| Compound | Space group | System | Functional | Remark | Result | observed |
|---|---|---|---|---|---|---|
| CsNaMg2Bi2 | P4mm | - | r²SCAN + SOC | - | valence spin splitting 0.00 meV; conduction spin splitting 10 meV; conduction spin splitting coefficient α 0.75 eV Å | - |
| K3YbV2O8 | P-3m1 | - | DFT (r2SCAN) | - | volume 16.0 Å³/atom | volume = 16.00 Å³/atom (293 K, diffraction) |
| 3C-silicon carbide | F-43m | complex of a Si vacancy and a C antisite on the Si site | hybrid DFT (HSE06) | C_Si–v_Si(+1) can rearrange into a lower defect; C_Si–v_Si can rearrange into a lower defect; shallow levels aren't counted | highest stable charge 1 e | - |
| Im-3m sodium (110)/R3m germanium telluride (11-20) contact | - | - | r²SCAN+rVV10 with HSE06 band edges | this method failed a lab check: a barrier's change between two metals on one substrate | electron barrier 0.262 eV | - |
| V3GaN | Cmcm | nonmagnetic calculation | DFT (r2SCAN) | - | density 6.68 g/cm³; cohesive energy 5.10 eV/atom; states at Fermi level 0.676 per eV per atom | - |
| Hf5NbCo4 | P4/mmm | - | DFT (PBEsol) | - | volume 15.9 Å³/atom | - |
| NbWAl10 | P312 | - | DFT (PBEsol) | - | density of states within about 0.4 eV of the Fermi level 0.403 states/eV per atom; shear modulus (Hill average) 89.98 GPa; Young's modulus (Hill average) 216.8 GPa; elastic constant C11 228.9 GPa; elastic constant C12 64.49 GPa; elastic constant C13 63.28 GPa | - |
| Sn5Ge4 | P-3 | - | DFT (r2SCAN) | - | energy of formation 0.08 eV/atom | - |
| Hf3O3N2 | Cm | Hf vacancy, Wyck. 2a, frac. coords. 0.06 0 0.69 | hybrid DFT (HSE06) | - | transition level above valence band (+4/+2) 0.72 eV; transition level below conduction band (+4/+2) 3.83 eV; transition level above valence band (+2/+1) 1.22 eV; transition level below conduction band (+2/+1) 3.33 eV | - |
| Sr2Nb2O7 | Cmc21 | - | DFT (r2SCAN) | signs depend on the cell's orientation | piezoelectric strain coefficient (d15) -15.2 pC/N; piezoelectric strain coefficient (d24) 22.4 pC/N; piezoelectric strain coefficient (d31) 11.4 pC/N; piezoelectric strain coefficient (d32) 6.0 pC/N; piezoelectric strain coefficient (d33) -24.2 pC/N | - |
| barium trisulfide | P21212 | p-type conduction | r²SCAN + SOC | The undoped crystal's own electrons and holes change the coefficient by 10 μV/K or more up to 10¹⁸ per cm³ at 900 K, and the second set's often at heavier doping and lower temperature too. Those values hang on the gap, and on giving electrons and holes the same relaxation time. r2SCAN usually makes a gap too narrow. HSE06 gives these bands a gap of 1.98 eV | Seebeck coefficient at 600 K (doping 1e+18 per cm³) 740 μV/K; Seebeck coefficient at 600 K (doping 1e+19 per cm³) 542 μV/K; Seebeck coefficient at 600 K (doping 1e+20 per cm³) 344 μV/K; Seebeck coefficient at 600 K (doping 1e+21 per cm³) 151 μV/K | - |
| La4Mg5Ge6 | Cmc21 | - | DFT (r2SCAN) | - | mean Bader charge (La) 1.47 e; mean Bader charge (Mg) 1.50 e; mean Bader charge (Ge) -2.23 e | - |
| alpha-manganese(II) sulfate | - | sheared by +1.5% between the [010] and [100] axes | DFT (PBEsol) | - | hole mass (harmonic mean over directions) 1.236 m_e; largest spin moment on one atom 4.520 μB; energy relative to the unstrained cell 0.252 meV/atom; shear stress 0.450 GPa | unstrained MnSO4 (Cmcm): ordered moment = 4.8 μB (for Mn, 4.2 K, neutron powder diffraction) |
| Hf6MnAl2 | P-62m | - | DFT (r2SCAN) | - | elastic constant (C11) 187 GPa; elastic constant (C12) 63.5 GPa; elastic constant (C13) 79.9 GPa; elastic constant (C33) 134 GPa; elastic constant (C44) 75.9 GPa | - |
| Hf6P2S | C2/m | - | DFT (r2SCAN) | - | mean interband ε2 from 800 to 2500 nm 34 | - |
| CsRb2UF6 | R3 | - | hybrid DFT (HSE06) | - | theoretical least direct gap 1.41 eV | - |